First-principles data

shandite Rh3Sn2S2 (R-3m)
functional: GGA-PBE
enthalpy of formation: -0.5 eV per atom

PdBi (P63/mmc)
functional: r2SCAN meta-GGA
D_calc: 11.58 g/cm^3
energy relative to the most stable decomposition products: -45 meV per atom
measured: density = 11.88 g/cm³ (sobolevskite, X-ray density)

CsO (Immm), +1% isotropic strain within the (100) plane
functional: AM05
computed VBM–CBM gap: 1.9 eV

ZrPSe (P4/nmm), (001) surface
functional: r2SCAN+rVV10
surface formation energy: 0.2 J m⁻²

NiTi2 (P-3m1)
functional: MACE-MPA-0 (machine-learned potential)
mean atomic volume: 15 Å³ per atom
measured: NiTi2 (Fd-3m): volume = 15.11 Å³/atom (diffraction)

GaBAl10N12 (P1)
functional: GGA-PBE
direction-averaged hole mass mh (harmonic mean): 0.711 m₀
E_mix (ref. GaAl5N6 and BAl5N6, both Cm): 12.30 meV per atom

rutile VO2 (P42/mnm)
functional: r2SCAN+U+rVV10 fit to orders, mean field
Curie temperature TC in the mean-field approximation (energy-mapping method): 96 K

Ca2(CN2)F2 (P21/m)
functional: HSE06 hybrid DFT
static εr: 8